compound & space group & method & average volume per atom [A^3/atom] & lab value \\
\hline
Ca5GeBr12 & C2/m & r2SCAN+rVV10 & 31.7 & - \\
CoZnGe2O6 & P-1, No. 2 & r2SCAN+U & 11.2 & - \\
GaZnPd6Ba2 & C2/m, No. 12 & r2SCAN meta-GGA & 21.6 & - \\
Al4Ta & R-3m, No. 166 & MACE-MPA-0 (machine-learned potential) & 16.7 & - \\
MnBaF4 & Cmc21, No. 36 & r2SCAN+U, at 300 K with vibrations & 16.2 & volume 16.13 Å³/atom (296 K, diffraction) \\
Al6NiCo5 & Cmmm, No. 65 & r2SCAN meta-GGA & 11.3 & - \\
Zn3PtRh2 & P4/mmm, No. 123 & r2SCAN meta-GGA & 13.5 & - \\
Co2Ir4GaAl & P4/mmm & HSE06 hybrid DFT & 13.4 & - \\